r²SCAN+rVV10 gives P6/mmm YB2(10-11) on Pm-3m LaCd(111) a W_sep of 2.19 J/m², a shortest interatomic distance across the interface of 2.45 angstrom and a contact potential difference of -0.262 eV. r²SCAN gives Y3MgIn2 (space group Cmmm) (remark: metallic, and in good metals electrons carry most of the heat) a Wiedemann–Franz estimate of κe at T = 300 K of 22 W/m·K, a B/G of 1.80, a longitudinal sound velocity of 4.30 km s⁻¹, a speed of sound (transverse waves) of 2.43 km s⁻¹, a mean sound velocity vm of 2.71 km s⁻¹, a Debye temp. of 270 K and a minimum lattice thermal conductivity κ_min of 0.57 W/m·K. r²SCAN predicts that CaLa2F8 (space group C2/m) (at 300 K) has a median heat-carrier MFP of 9.8 nm, a median phonon group velocity (heat-carrying modes) of 2.6 km s⁻¹ and a median lifetime of heat-carrying phonons of 3.3 ps. BEEF-vdW predicts that Cu3AsS4 (space group P-43m) has a V/N of 19.3 Å³/atom. Measurements on Cu3AsS4 (Pmn21) find a volume of 18.37 Å³/atom (diffraction). r²SCAN gives Ti7As2S2 (space group Imm2) a CIELAB lightness L* of 78, a color coordinate a* of 0.00, a b* (CIELAB color) of 2 and a CIELAB chroma C* of 2. r²SCAN+rVV10 gives Sb(0001) on a GeO2(110) (rutile type) substrate (remark: this method failed a lab check: a work of adhesion's change between two substrates) a W_sep of 0.44 J/m², an adhesion work (no more than twice the surface energy of the metal) of 0.44 J/m² and an equilibrium wetting angle θeq of 63 deg. GGA-PBEsol predicts that Mg3AlGaSe6 (space group R3m) has a formation energy from the elements of -0.88 eV atom⁻¹. r²SCAN predicts that Mg6Pt2Au (space group Immm) has a mean Mg Bader volume of 7.2 Å³, a mean Pt Bader volume of 48.2 Å³ and a mean Au Bader volume of 46.5 Å³.